We ran LDA on orthorhombic Mg$_{2}$NiS$_{4}$ (space group Imma) and found that its density of states within about 0.4 eV of the Fermi energy is 0.459 states/eV per atom.
When hexagonal aluminum (Al) (space group P$\bar{6}$2m) is calculated with HSE06 (remark: doubtful: differences from other cells or methods may come from unequal k-meshes, smearings or other settings), the density of states within about 0.2 eV of the Fermi energy is 0.402 states/eV per atom.
We ran PBEsol on IrAsS (space group Pmn21) and found that its ΔH$_{f}$ is -0.60 eV/atom.
When Cu2AuAl2 (space group C2/m) is calculated with r²SCAN, the real part of the dielectric function at 633 nm is -11 and the ε$_{2}$ at 633 nm is 20.
When monoclinic CaAu$_{3}$Si$_{2}$ (space group C2/m) is calculated with r²SCAN, the interband ε$_{2}$ at 0.5 eV is 81, the interband ε$_{2}$ at 0.75 eV is 50, the interband ε$_{2}$ at 1 eV is 30, the interband ε$_{2}$ at 1.25 eV is 25, the interband ε$_{2}$ at 1.5 eV is 20 and the interband ε$_{2}$ at 2 eV is 14.
We ran vdW-DF2 on BIBO (bismuth triborate) and found that its ΔH$_{f}$ is -2.34 eV/atom.
We ran r²SCAN on C14 zirconium dialuminide and found that its resistivity at 300 K with current parallel to a is 41 μΩ-cm and its ρ (I ∥ c) at 300 K is 28 μΩ-cm.
We ran r²SCAN on orthorhombic Ca$_{3}$P$_{4}$ (space group Fdd2) and found that its G is 35.2 GPa, its Young's modulus E is 86.5 GPa, its Poisson's ratio is 0.23, its crystallographic density D$_{x}$ is 2.59 g/cm^3, its bulk modulus of elasticity is 53.4 GPa and its Ranganathan–Ostoja-Starzewski anisotropy index is 0.04.
We ran PBE0 on monoclinic Rb$_{2}$NaInI$_{4}$ (space group P2/m) (+1.5% biaxial strain in the (100) plane, other dimensions held) and found that its computed energy gap is 4.19 eV.
When Rb2AgInCl6 double perovskite (space group Fm-3m) is calculated with r2SCAN+rVV10 shifted to the HSE06 gap, the n(0) is 1.81, the ε$_{∞}$ is 3.29, the index of refraction at 589 nm is 1.87, the E$_{onset}$ (direct absorption, α = 1/μm) is 3.07 eV, the computed absorption onset energy minus bandgap is 0.74 eV and the E$_{onset}$ (direct absorption, α = 10/μm) is 4.25 eV.
When monoclinic Mg$_{2}$CdZnTe$_{4}$ (space group Pm) is calculated with AK13, the conduction-band effective mass is 0.24 m0.
When trigonal TaNb$_{3}$Ti$_{2}$C$_{3}$ (space group P3m1) is calculated with rVV10, the computed energy gap is 0.00 eV.
We ran r²SCAN on BaAg2Ta2O7 (space group I4/mmm) and found that its phonon free energy at 50 K is 52 meV atom⁻¹, its phonon free energy at 100 K is 49 meV atom⁻¹, its phonon free energy at 200 K is 34 meV atom⁻¹, its phonon free energy at 298 K is 10 meV atom⁻¹, its phonon free energy at 600 K is -102 meV atom⁻¹ and its phonon free energy at 1000 K is -307 meV atom⁻¹.
We ran r2SCAN+rVV10 on monoclinic Li$_{3}$PaI$_{7}$ (space group Cm) and found that its atomic volume is 40.6 Å^3/atom.
When orthorhombic C$_{5}$H$_{5}$BF$_{4}$KNO (space group Pbcm) is calculated with r2SCAN+rVV10, the minimum O–H interatomic distance is 0.98 angstrom, the minimum C–H interatomic distance is 1.08 angstrom, the minimum C–N interatomic distance is 1.34 angstrom, the minimum C–F interatomic distance is 1.35 angstrom, the C–C nearest-neighbor distance is 1.38 angstrom and the minimum B–F interatomic distance is 1.40 angstrom.
When tetragonal copper manganese arsenide is calculated with r²SCAN, the u$_{rms}$,∥c(Mn, 298 K) is 0.091 angstrom, the Mn RMS displacement ⊥ c at 298 K is 0.110 angstrom, the u$_{rms}$,∥c(Cu, 298 K) is 0.106 angstrom, the Cu RMS displacement ⊥ c at 298 K is 0.113 angstrom, the u$_{rms}$,∥c(As, 298 K) is 0.082 angstrom and the As RMS displacement ⊥ c at 298 K is 0.091 angstrom.
When CaAu6Sn (space group P-1) is calculated with r²SCAN, the average Bader volume of Ca is 12.8 Å^3, the average Bader volume of Au is 22.0 Å^3 and the average Bader volume of Sn is 18.5 Å^3.
We ran r²SCAN on YLuPSbO8 (space group I-4m2) (on the lattice of YLuPAsO8) and found that its min. optical phonon freq. at Γ (imag. as negative) is -66.41 cm⁻¹, its mean high-frequency relative permittivity is 3.432, its isotropically averaged refractive index n(λ → ∞) is 1.853 and its optical anisotropy Δn (n$_{e}$ − n$_{o}$) is 0.097.
We ran r²SCAN on Rh3PdSn2 (space group Pmc21) and found that its atomic volume is 16.0 Å^3/atom.
We ran r2SCAN+rVV10 on monoclinic RbAlThS$_{4}$ (space group P2$_{1}$/m) and found that its main component V$_{zz}$ of the EFG tensor at Rb is 2.45 ×10²¹ V/m², its rubidium electric field gradient (EFG) asymmetry parameter is 0.41, its Rb NQCC (absolute value) is 7.90 MHz, its highest NQR transition frequency for Rb is 4.06 MHz, its main component V$_{zz}$ of the EFG tensor at Al is -1.39 ×10²¹ V/m² and its aluminum electric field gradient (EFG) asymmetry parameter is 0.37.
When trigonal TiTa$_{3}$Ga$_{2}$C$_{2}$ (space group P3m1) is calculated with r²SCAN, the occupation n_4p per Ga atom is 2.2, the gallium 4p band centre (filled states only, Fermi level at zero) is -3.37 eV, the occupation n_2p per C atom is 3.3 and the carbon 2p band centre (filled states only, Fermi level at zero) is -4.92 eV.
We ran HSE06 on B2 PdAl (space group Pm-3m) (+1.2% biaxial strain in the (001) plane) (remark: doubtful: the k-mesh, or the interpolation on it, may be too coarse) and found that its atomic volume is 14.4 Å^3/atom.
When Ca2Zn2In (space group C2/m) is calculated with r²SCAN, the Zn–Zn nearest-neighbor distance is 2.55 angstrom, the minimum Zn–In interatomic distance is 2.72 angstrom and the minimum Ca–Zn interatomic distance is 3.17 angstrom.
When rutile vanadium dioxide (space group P4$_{2}$/mnm) is calculated with PBEsol+DMFT, the maximum dynamically screened moment of a d shell in the paramagnetic state is 0.646 μB and the instantaneous d-shell moment (maximum over sites) is 1.572 μB.
We ran r²SCAN on H-type lanthanum disilicate and found that its ΔH$_{f}$ is -3.49 eV/atom.
When cubic ThN(100) deposited on monoclinic HfZrO$_{4}$(001) [ferroelectric hafnia (100)] is calculated with r2SCAN+rVV10, the shortest film–substrate distance is 2.42 angstrom and the dipole potential step across the interface is -1.62 eV.
When Ca3IrN3 (space group Cmcm) is calculated with r²SCAN, the position of the reflectivity dip is 550 nm and the dip reflectance is 16 %.
When kravtsovite (PdAg$_{2}$S) is calculated with r²SCAN, the ΔH$_{f}$ is -0.20 eV/atom.
When bcc W(100) deposited on wurtz-stannite Cu$_{2}$HgSiS$_{4}$(110) is calculated with r2SCAN+rVV10 (remark: this method failed a lab check: work of separation), the work of interfacial separation is 2.79 J/m2.
We ran r²SCAN on monoclinic Ca$_{3}$Au$_{8}$Ga$_{3}$ (space group C2/m) and found that its ΔH$_{f}$ is -0.62 eV/atom.
We ran PBEsol on orthorhombic V$_{4}$CuGa (space group Cmmm) and found that its min. optical phonon freq. at Γ (imag. as negative) is 54.67 cm⁻¹.
When monoclinic PZT 50/50 (Pb$_{2}$ZrTiO$_{6}$) (space group Cm) is calculated with r2SCAN shifted to the HSE06 gap, the n(0) is 2.35, the ε$_{∞}$ is 5.52, the index of refraction at 589 nm is 2.44, the Δn (long-wavelength limit) is 0.097, the birefringence (λ = 589 nm) is 0.115 and the Abbe value is 21. In the lab, PbZr0.5Ti0.5O3 (alloy, P4mm) shows a refractive index of 2.54 (film, ellipsometry at 633 nm). In the lab, PbZr0.5Ti0.5O3 (perovskite, P4mm) shows an electronic permittivity of 5.64 (film, spectroscopic ellipsometry).